Computed values

When 1T-vanadous chloride is calculated with PET-OMATPES (a learned potential that was trained on r²SCAN), at its own relaxed structure and not DFT's, the volume per atom is 23.2 Å³ per atom.
When YSc2In3 (P4/mmm, no. 123) is calculated with r2SCAN, the volume per atom is 23.6 Å³ per atom.
When CuGaI4 (I-4, no. 82) is calculated with r²SCAN+SOC, the volume per atom is 37.9 Å³ per atom. Experiment gives CuGaI4 (I-4) a volume of 35.91 Å³/atom (diffraction).
When Ra4SeS3 (Cmmm, no. 65) is calculated with r²SCAN+rVV10, the volume per atom is 36.6 Å³ per atom.
We ran r2SCAN on CuMgMo2N3 (P3m1, no. 156) and found that its volume per atom is 10.2 Å³ per atom.
When Ti2NiIr2AuAl2 (P-4m2, no. 115) is calculated with r2SCAN, the volume per atom is 14.4 Å³ per atom.
When ScZrN (P3m1, no. 156) is calculated with r2SCAN, the volume per atom is 15.4 Å³ per atom.
We ran HSE06 on V3Al4 (Immm) and found that its volume per atom is 14.2 Å³ per atom.
When TiRu2P3 (P21/c) is calculated with r²SCAN+rVV10, the volume per atom is 13.9 Å³ per atom.
When SrPdGa (P-6m2, no. 187) is calculated with r2SCAN, the volume per atom is 24.6 Å³ per atom.
When PbCu2SiSe4 (P3121) is calculated with r²SCANh, the volume per atom is 23.5 Å³ per atom.
We ran r2SCAN on Y5Ir4Ge10 (P4/mbm, no. 127) and found that its volume per atom is 19.1 Å³ per atom.